First-principles data

compound & symmetry & theory & result & lab value \\
\hline
Na2Te & Fm-3m & r²SCAN+rVV10 & gap slope with pressure 136 meV/GPa; theoretical gap slope with log volume -2.93 eV; theoretical least direct gap slope with log volume -2.93 eV; hydrostatic bulk modulus 21.6 GPa & - \\
orthorhombic CaTiO$_3$ & - & DFT (PBEsol) & lattice constant a 5.437 Å; lattice constant b 7.592 Å; lattice constant c 5.336 Å; density 4.099 g/cm³; mean distance to the nearest neighbour 2.024 Å & a = 3.81 Å (perovskite, idealised cubic cell, true symmetry lower, on the paper's own axes), density = 3.98 g/cm³ (298 K) \\
CaMgSi$_2$O$_6$ diopside & - & vdW-DF-cx & lattice constant a 9.783 Å; lattice constant b 8.904 Å; lattice constant c 5.268 Å; cell angle β 105.77 degrees & a = 9.752, b = 8.926, c = 5.248 Å (powder XRD, on the paper's own axes) \\
Ni7Ir & Fm-3m & DFT (PBEsol) & net magnetic moment 0.53 μB/atom & - \\